Calculations on a-Ge39Te32Se29 with r²SCAN+rVV10 (remark: a learned potential made the glass) yield a phonon entropy at 300 K of 5.18 k_B per atom and a zero point energy E_ZP of 24.2 meV/atom. With PBEsol+DMFT, we obtain for SrNi2Si2N [I4/mmm, tetragonal] (+3% uniaxial strain along [100]) a Sommerfeld constant of 5.394 mJ/(mol K²). Calculations on FeCuZn [I4mm, tetragonal] with DFT (r2SCAN) yield an energy above hull (E_hull) of 91 meV/atom, an atomization energy per atom of 3.33 eV per atom, a density of states at the Fermi level of 0.44 per eV per atom, a γ_bare of 3.09 mJ/(mol K²) and a ρ of 8.32 g/cm3. Calculations on LaRh2GaP [P4/nmm, tetragonal] with DFT (r2SCAN) yield an energy above hull (E_hull) of 51 meV/atom, an atomization energy per atom of 5.29 eV per atom, a density of states at the Fermi level of 0.68 per eV per atom, a γ_bare of 8.05 mJ/(mol K²) and a ρ of 8.40 g/cm3. Calculations on Zr6Al2S [P21/c, monoclinic] with DFT (r2SCAN) yield an energy above hull (E_hull) of 101 meV/atom, an atomization energy per atom of 5.51 eV per atom, a density of states at the Fermi level of 0.86 per eV per atom, a γ_bare of 18.36 mJ/(mol K²) and a ρ of 5.53 g/cm3. With DFT (r2SCAN), we obtain for Nb2Ni2Rh [P4/mbm, tetragonal] an energy above hull (E_hull) of 27 meV/atom, an atomization energy per atom of 5.84 eV per atom, a density of states at the Fermi level of 0.41 per eV per atom, a γ_bare of 4.80 mJ/(mol K²) and a ρ of 9.56 g/cm3. Calculations on WCuAl2 [P4/mmm, tetragonal] with PET-OMAD-S (machine-learned potential) yield a lowest Γ-point phonon frequency excluding acoustic modes (imaginary reported as negative) of 146.8 cm-1, a coefficient of linear expansion at 300 K averaged over the three principal axes of 15.56 10⁻⁶/K, a Grüneisen constant γ at 300 K of 2.716, a constant-pressure heat capacity (Cp) at 300 K of 93.44 J/(mol K) and a S at 298.15 K of 114.16 J/(mol K). With DFT (r2SCAN), we obtain for YCo2SiP [I4mm, tetragonal] an energy above hull (E_hull) of 16 meV/atom, an atomization energy per atom of 5.25 eV per atom, a density of states at the Fermi level of 0.41 per eV per atom, a γ_bare of 4.80 mJ/(mol K²) and a ρ of 6.25 g/cm3. Calculations on YScRh2Ga4 [Amm2] with DFT (r2SCAN) yield an energy above hull (E_hull) of 45 meV/atom, an atomization energy per atom of 4.62 eV per atom, a density of states at the Fermi level of 0.60 per eV per atom, a γ_bare of 11.28 mJ/(mol K²) and a ρ of 7.43 g/cm3. With DFT (r2SCAN), we obtain for Sr6InGe2 [Immm, orthorhombic] an energy above hull (E_hull) of 60 meV/atom, an atomization energy per atom of 2.84 eV per atom, a density of states at the Fermi level of 0.37 per eV per atom, a γ_bare of 7.83 mJ/(mol K²) and a ρ of 3.94 g/cm3. With PET-MAD, harmonic, on a structure that the potential relaxed and DFT didn't, we obtain for Sr2Mg3S5 [C2/m] an upper edge divided by lower edge of the lowest-frequency gap in the phonon spectrum computed with a machine-learning force field (1 without a gap) of 1, a zero-point energy from a machine-learned potential of 37.1 meV/atom and a vibrational contribution to the entropy at T = 298 K (ML potential) of 296 J/(mol K). Calculations on Co4Ni5Pt [Amm2, orthorhombic] (+5.4% shear strain between [100] and [001]) with PBEsol+DMFT yield a Sommerfeld constant of 194.7 mJ/(mol K²). With PBEsol+DMFT, we obtain for Ti2AlN MAX phase (-2% uniaxial strain along [1-100]) a Sommerfeld constant of 5.340 mJ/(mol K²). Experimentally, unstrained Ti2AlN (MAX phase, P63/mmc) has a Sommerfeld coefficient of 5.92 mJ/(mol K²) (low-temperature heat capacity). With r²SCAN+rVV10, we obtain for amorphous Y51Zr29Lu12Ti8 oxide (remark: a learned potential made the glass) a phonon entropy at 300 K of 2.47 k_B per atom and a zero point energy E_ZP of 63.0 meV/atom. Calculations on Ni7SbAs2 [I4/mmm, tetragonal] (element: Sb) with PBEsol, harmonic yield an upper bound over lower bound of the lowest phononic bandgap from DFT-PBEsol (taken as 1 without a gap) of 1.05, a phonon zero-point energy (ZPE) with the PBEsol functional of 33.4 meV/atom, a S_vib (298 K, PBEsol) of 315 J/(mol K), an average Sb vibrational frequency (PBEsol) of 148 cm-1, a mean force constant of Sb (PBEsol) of 180 N/m and a one-dimensional root mean square displacement of antimony atoms at 0 K (PBEsol) of 0.0336 Å. Calculations on BaV2Sb2 [P-1, triclinic] with PET-OMat, harmonic, on a structure that the potential relaxed and DFT didn't yield an upper edge divided by lower edge of the lowest-frequency gap in the phonon spectrum computed with a machine-learning force field (1 without a gap) of 1, a zero-point energy from a machine-learned potential of 26.5 meV/atom and a vibrational contribution to the entropy at T = 298 K (ML potential) of 200.0 J/(mol K). Calculations on Mg2Pd9Sn [I4mm, tetragonal] with DFT (r2SCAN) yield an energy above hull (E_hull) of 8 meV/atom, an atomization energy per atom of 4.10 eV per atom, a density of states at the Fermi level of 0.76 per eV per atom, a γ_bare of 21.6 mJ/(mol K²), a ρ of 10.05 g/cm3 and a formation energy with SOC of -0.469 eV per atom. With PBEsol+DMFT, we obtain for Ru2Si [P-62m, hexagonal] a Sommerfeld constant of 6.126 mJ/(mol K²). Calculations on Li2Sr2Ca2Ge2Te4Se3 [R-3m] with a learned potential, harmonic, at constant volume, on a structure that the potential relaxed and DFT didn't yield a harmonic heat capacity at 298 K by a learned potential of 357 J/(mol K). With PBEsol+DMFT, we obtain for ScCu3O6 [Cmmm, orthorhombic] (-0.5% uniaxial strain along [010]) a Sommerfeld constant of 26.41 mJ/(mol K²). Calculations on TaNTe [R-3m] with r²SCAN+rVV10 yield an energy above hull (E_hull) of 49 meV/atom, an atomization energy per atom of 6.12 eV per atom, a density of states at the Fermi level of 0.27 per eV per atom, a γ_bare of 1.89 mJ/(mol K²), a ρ of 9.54 g/cm3 and a formation energy with SOC of -0.899 eV per atom. With PBEsol+DMFT, we obtain for CrAs [I41md, tetragonal] (on the lattice of VAs) a Sommerfeld constant of 21.86 mJ/(mol K²). Measurements on unstrained CrAs (Pnma) find a Sommerfeld coefficient of 7 mJ/(mol K²) (roughly). With PET-OMAD-S (machine-learned potential), we obtain for Nb a coefficient of linear expansion at 300 K averaged over the three principal axes of 8.255 10⁻⁶/K, a Grüneisen constant γ at 300 K of 1.606, a constant-pressure heat capacity (Cp) at 300 K of 24.30 J/(mol K) and a S at 298.15 K of 37.33 J/(mol K). In the lab, Nb (Im-3m) shows a linear thermal expansion coefficient of 7.1 10⁻⁶/K (bcc, 291 to 373 K, 99.92% pure), a Grüneisen parameter of 1.59 (bcc), a heat capacity of 24.2 J/(mol K) (273 to 373 K, mean over range) and a standard entropy of 36.4 J/(mol K) (298.15 K, evaluated compilation). Calculations on CuSiS2Se [C2/m, monoclinic] (+3.6% biaxial strain in the (001) plane) with PBEsol+DMFT yield a Sommerfeld constant of 8.635 mJ/(mol K²).